Simulation summary

Q: What does r2SCAN+rVV10 give for K3CeAc2Se6 [C2/m]?
A: The computed VBM–CBM gap is 1.08 eV.

Q: What does rev-vdW-DF2 give for triclinic La₁₂Cu₅AlSi₃Se₁₂S₁₆ [P1, no. 1]?
A: The volume per atom is 23.2 Å3/atom.

Task: estimate the r2SCAN+U shifted to the HSE06 gap result for monoclinic MoP₂O₇ [P2₁/c, no. 14].
Answer: refractive index n for 589 nm light polarised at 10° to the c axis 1.77, index of refraction at 589 nm along a principal axis tilted 9° from b 1.89 and n(589 nm) at 20° from the a axis 1.95

Q: What does r2SCAN with HSE06 band edges give for a Ga-site vacancy (VGa) in rhombohedral GaAlO₃ [R32, no. 155]?
A: The zero-phonon transition energy for electron capture by the q = -2 defect is 3.21 eV, the relaxation energy for electron capture in charge state -2 is 1.35 eV, the mean phonon energy of the q → q − 1 electron-capture transition with q = -2 is 72 meV, the Huang–Rhys factor S (lower bound, electron capture, q = -2) is 18.7, the classical energy barrier to non-radiative electron capture by the defect in charge state -2 is 0.64 eV and the photoluminescence peak energy for radiative recombination of a conduction-band electron with the defect in charge state -2 is 1.86 eV.

Q: What does r2SCAN give for NbNiPt2 [Pmmn]?
A: The K0 is 259 GPa.

Task: estimate the PET-OMat-S (machine-learned potential) result for tetragonal Hg₂SnSiP₄ [I4̄, no. 82].
Answer: volume per atom 24.0 Å3/atom

Measurements on unstrained MgTe (P63mc) find a volume of 33.00 Å³/atom (diffraction).
Q: What does PBEsol give for NiAs-type MgTe (+0.5% [11̄00] uniaxial strain)?
A: The volume per atom is 25.8 Å3/atom.

Task: estimate the r2SCAN result for hexagonal Y₃PdCd₃Ge₂ [P6̄2m, no. 189].
Answer: ħω_p (intraband, unscreened) 2.64 eV, lowest principal unscreened plasma frequency 2.10 eV, energy of the lowest-lying plasmon 12.42 eV, solar absorptance of an opaque sample 50 %, visible light transmittance of a 10 nm film 26 % and hyperbolic spectral bandwidth Δ(ħω) 0.09 eV

Q: What does r2SCAN+U give for Ba2CuMgV2F14 [C2/c]?
A: The principal component of the electric field gradient at the vanadium site is -8.96 ×10²¹ V/m², the asymmetry parameter of the electric field gradient at V is 0.36, the magnitude of CQ(V) is 11.3 MHz and the highest NQR transition frequency for V is 2.38 MHz.

Q: What does HSE06 give for monoclinic Al(TeO₃)(OH) [P2₁/m, no. 11]?
A: The computed Eg^dir is 4.61 eV.

Task: estimate the SevenNet-l3i5 (machine-learned potential) result for monoclinic Ba₂O₈I₃Br [C2, no. 5] (remark: doubtful: the cell and its end members may not have kept one structure).
Answer: enthalpy of mixing ΔH_mix from the Ccce end members BaO₄Br₂ and BaO₄I₂ -6.497 meV/atom

Q: What does r2SCAN give for orthorhombic Ca₂ZnSnO₅ [Cmc2₁, no. 36] (at a temperature of 600 K)?
A: The median speed of the phonons responsible for heat conduction along the easiest heat-flow direction is 2.5 km s⁻¹ and the κ-weighted median phonon lifetime for transport along the most conductive direction is 1.2 ps.

Q: What does r2SCAN give for tetragonal Ca₂IrAgN [P4/mmm, no. 123]?
A: The computed VBM–CBM gap is 0.00 eV.

Task: estimate the r2SCAN result for L10 NbIr.
Answer: g(EF) 0.75 per eV per atom

Task: estimate the r2SCAN result for NiIr3Si2 [Pmc21].
Answer: volume per atom 12.9 Å3/atom

Task: estimate the r2SCAN+rVV10 with HSE06 band edges result for cubic LaN (100) covered by cubic ZnSe (100).
Answer: valence band lineup (ZnSe measured from LaN) -0.43 eV and conduction band lineup (ZnSe measured from LaN) 1.27 eV

Q: What does r2SCAN+D4 give for tetragonal SrLa₂AlC [P4/mmm, no. 123]?
A: The electronic DOS in a window of about ±0.2 eV centered on the Fermi energy is 1.106 states/eV per atom.

Q: What does r2SCAN give for Ca2Zn3Al6 [P-62m]?
A: The ⟨q_Bader⟩(Ca) is 1.38 e, the ⟨q_Bader⟩(Zn) is -1.82 e and the ⟨q_Bader⟩(Al) is 0.45 e.

Task: estimate the r2SCAN+rVV10 result for Pnma Ni2Si(001) on P4/nmm SrHBr(001) (remark: this method failed a lab check: work of separation).
Answer: ideal work of separation 0.485 J/m²

Q: What does r2SCAN give for InAl2PSb2 [P3m1] (remark: without LO-TO splitting)?
A: The highest Γ-point phonon frequency is 349 cm-1.

Task: estimate the PET-OMat-S (machine-learned potential) result for BaSrCd4In2Ga2 [Amm2].
Answer: lowest zone-center optical phonon frequency (negative if imaginary) 37.90 cm-1

Q: What does r2SCAN+rVV10 give for monoclinic K₂YNpSe₄ [P2/m, no. 10]?
A: The hull distance is 3 meV/atom, the cohesive energy is 4.67 eV atom⁻¹, the ρ_calc is 5.08 g/cc and the energy of formation including the spin-orbit interaction is -1.882 eV atom⁻¹.

Task: estimate the r2SCAN with spin–orbit coupling result for tetragonal ScMnCuSi₂ [I4̄m2, no. 119].
Answer: Cu orbital moment for magnetization along the c axis 0.004 μ_B and Cu orbital magnetic moment (spin quantization axis along a) 0.003 μ_B

Q: What does r2SCAN+rVV10 with HSE06 band edges give for a Se-site vacancy (VSe) in rhombohedral MgAl₂Se₄ [R3̄m, no. 166] (multiplicity 6, Wyckoff letter c, fractional position 0, 0, 0.3) (remark: further charges may be stable)?
A: The unpaired electron number in the q = +2 state is 0.00, the unpaired electron number in the q = +1 state is 1 and the unpaired electron number in the q = 0 state is 0.00.

Task: estimate the r2SCAN result for ScCoB [Pnma].
Answer: magnitude of CQ(Co) 26.8 MHz, highest NQR transition frequency for Co 5.73 MHz, principal component of the electric field gradient at the boron site -0.57 ×10²¹ V/m², asymmetry parameter of the electric field gradient at B 0.63, magnitude of CQ(B) 0.563 MHz and highest NQR transition frequency for B 0.299 MHz

Q: What does r2SCAN give for tetragonal Rb₂Al₂SnSi [P4mm, no. 99]?
A: The volume per atom is 29.5 Å3/atom.

Q: What does r2SCAN and r2SCAN+rVV10 give for monoclinic Ba₂GaAsO [P2₁/m, no. 11]?
A: The static k value is 23.7.

Task: estimate the r2SCAN+rVV10 result for C20H14Cl2N2 [P-1].
Answer: volume per atom 10.5 Å3/atom

Q: What does r2SCAN+rVV10 with HSE06 band edges give for monolayer antimonene in contact with Sn (100) (remark: this method failed a lab check: a barrier's change between two contacts, against spectra)?
A: The electron Schottky barrier is 0.72 eV and the hole Schottky barrier is 0.75 eV.

Q: What does r2SCAN give for orthorhombic HfSnO₄ [Cmmm, no. 65]?
A: The hydrogenic acceptor level depth EA − EV is 166.4 meV, the acceptor Bohr radius is 2.9 Å, the donor level depth EC − ED (hydrogenic model) is 23.6 meV, the donor Bohr radius is 18.5 Å and the ε_static (point-charge screening) is 16.4.

Q: What does r2SCAN give for rhombohedral YMnNi₂ [R3̄m, no. 166]?
A: The magnetic moment is 0.00 μ_B/atom.

Task: estimate the r2SCAN result for orthorhombic Ag₃Br₂F [Cmc2₁, no. 36].
Answer: conduction-band density-of-states effective mass 0.27 m0, conduction band effective density of states Nc at room temperature 3.5e+18 per cm³, energy separation between the two lowest conduction bands 2.90 eV, hole effective mass mh* 0.99 m0, hole DOS effective mass 1.5 m0 and Nv at room temperature 4.5e+19 per cm³